DFT results

When rock-salt CaO (Fm-3m) is calculated with PBE0, the ΘD is 672 K. When it is measured, the Debye temperature is 654 K (lime, from elastic constants). When Mo3Sb7 (Im-3m) is calculated with HSEsol, the ΘD is 315 K. Experiment gives it a Debye temperature of 283 K (polycrystal, calorimetric, relaxation calorimetry).